First-principles data

With a hybrid's calculation of manganese's light (HSE06 ΔSCF on r2SCAN+U's structure, scaled to measurement), we obtain for Ca6GeO8 in Fm-3m an emission energy Eem of Mn²⁺ of 1.99 eV.
Calculations on BaCa2(CO3)2F2 in Cmcm with a hybrid's calculation of manganese's light (HSE06 ΔSCF on r2SCAN+U's structure, scaled to measurement) yield an emission energy Eem of Mn²⁺ of 2.266 eV.
With a hybrid's calculation of manganese's light (HSE06 ΔSCF on r2SCAN+U's structure, scaled to measurement), we obtain for tetragonal Sr3Cl2F4 in I4/mmm, No. 139 an emission energy Eem of Mn²⁺ of 2.48 eV.
With a hybrid's calculation of manganese's light (HSE06 ΔSCF on r2SCAN+U's structure, scaled to measurement), we obtain for CTAS (Ca3Al3TaSi2O14) an emission energy Eem of Mn²⁺ of 2.048 eV.